{"formula": "NaNCO", "sg": "R3m, #160", "case": "+0.5% biaxial strain in the (0001) plane", "xc": "DFT (LDA)", "cell volume per atom [Å³ per atom]": 13.1, "observed": "unstrained NaNCO (R3m): volume = 13.93 Å³/atom (diffraction)"}
{"formula": "cubic zinc telluride", "case": "+3% uniaxial strain along [111]", "xc": "DFT-PBEsol", "cell volume per atom [Å³ per atom]": 28.4, "observed": "unstrained ZnTe (F-43m): volume = 28.22 Å³/atom (diffraction)"}
{"formula": "Pd2TeSe3", "sg": "P1", "xc": "r2SCAN+rVV10", "cell volume per atom [Å³ per atom]": 23.2}
{"formula": "Li₆AsF₃", "sg": "P4/nmm, #129", "xc": "DFT (r2SCAN)", "cell volume per atom [Å³ per atom]": 12.0}